formula; symmetry; measured; functional; remark; heat of formation [eV atom⁻¹]
ordered Ga₀.₅Al₀.₅Sb; R3̄m; -; DFT (PBE); doubtful: it includes the strain energy of another functional's geometry; 0.04
KNaTe; P63/mmc; -; r2SCAN+rVV10; -; -1.17
Co1 K1 O2; R3̄m; -; r2SCAN+U; -; -1.36
Ni3 S2 Sb1 Sn1; R3̄m; -; r2SCAN meta-GGA; -; -0.33
HgWO₄ (mercury(II) tungstate); C2/c; formation enthalpy = -937 kJ/mol, or -1.62 eV/atom (298 K); r2SCAN meta-GGA; -; -1.71
InGa2Al3P6; P31m; -; DFT (PBE); -; -0.48
filled skutterudite NdFe₄P₁₂; -; -; r2SCAN meta-GGA; -; -0.54
K₂HfCl₆ (potassium hexachlorohafnate); I4/m; K2HfCl6 (Fm-3m): formation enthalpy = -1957 kJ/mol, or -2.254 eV/atom (298 K); HSEsol; -; -2.13
nitratine (sodium nitrate); -; formation enthalpy = -466.68 kJ/mol (298 K); MACE-MPA-0 (machine-learned potential); -; -1.12
Cl1 O28 Re7 Sr4; P1; -; r2SCAN meta-GGA; -; -2.20
As2O3; P21; As2O3 (phase not stated): formation enthalpy = -157 kcal/mol, or -1.362 eV/atom (298 K); r2SCAN+D4; -; -1.27
Al1 Ru1 Ti2; Fm3̄m; -; PET-OMat-S (machine-learned potential); -; -0.44
Ag1 Au1 F7; Imma; -; DFT (PBE); -; -1.00
In2 Pd3; Pnma; -; r2SCAN meta-GGA; -; -0.56
Bi1 Mn2 Sn1; P6̄m2; -; r2SCAN meta-GGA; -; -0.01
Hf2PbC; P63/mmc; -; r2SCAN meta-GGA; -; -0.72
Cu1 Li5 O6; C2/m; -; DFT (PBE); -; -1.28
Be1 P2 Ti1; P3m1; -; r2SCAN meta-GGA; -; -0.68
KBF4; Ama2; KBF4 (Pnma): formation enthalpy = -3.251 eV/atom (298.15 K, National Bureau of Standards critical evaluation of thermochemical measurements); DFT (PBE); -; -3.02
Ca1 Hg4 La1; P6/mmm; -; DFT (PBEsol); -; -0.57
pyrochlore yttrium dititanate; -; formation enthalpy = -3870 kJ/mol (powder, 298.15 K, oxide melt solution calorimetry); r2SCAN meta-GGA; -; -3.65
H4 Ta1 Ti1; P3m1; -; r2SCAN meta-GGA; -; -0.29
Ti3SnC; Pm-3m; -; r2SCAN meta-GGA; -; -0.65
ZnGeN₂ (zinc germanium nitride); P3m1; -; DFT-LDA; doubtful: it includes the strain energy of another functional's geometry; -0.44